CdGa₂O₄ spinel, under 4 GPa / PET-MAD-S 1.6+D3(BJ) (machine-learned potential) / cell volume per atom: 11.1 A^3/atom
Ta4Al3 (P6/mmm) / DFT-r2SCAN / cell volume per atom: 16.5 A^3/atom
calcium bismuth hydride Ca₂BiH (P4/nmm) / DFT-r2SCAN / cell volume per atom: 23.8 A^3/atom
Ag-Cu-In compound AgCuIn (I4mm) / MS-PBEl / cell volume per atom: 16.7 A^3/atom
CoPtSi4 (P4/mmm), at 6 GPa / LAK / cell volume per atom: 13.8 A^3/atom
Cu-Sn compound Cu₃Sn (Cmcm) / DFT-r2SCAN / cell volume per atom: 14.0 A^3/atom; vs measured: volume = 14.29 Å³/atom (293 K, diffraction)
C₆H₈O₅ (P2/c), under 1 GPa / rVV10 / cell volume per atom: 7.9 A^3/atom; vs measured: C6H8O5 (P2/c) at ambient pressure: volume = 8.54 Å³/atom (203 K, diffraction)
NaIn(SeO₃)₂ (Pnma) / DFT-r2SCAN / cell volume per atom: 14.5 A^3/atom; vs measured: volume = 14.25 Å³/atom (200 K, diffraction)
SrLa₂Si₂O₈ (R3̄m) / r²SCAN+rVV10 / cell volume per atom: 12.7 A^3/atom
barium iridium palladium germanide BaIrPdGe₂ (I4̄m2) / DFT-r2SCAN / cell volume per atom: 22.1 A^3/atom
ordered Mg₀.₅Cd₀.₅Se (R3m) / r²SCAN+rVV10 / cell volume per atom: 27.2 A^3/atom
FrAsN2 (Fd-3m) / LDA+SOC / cell volume per atom: 16.6 A^3/atom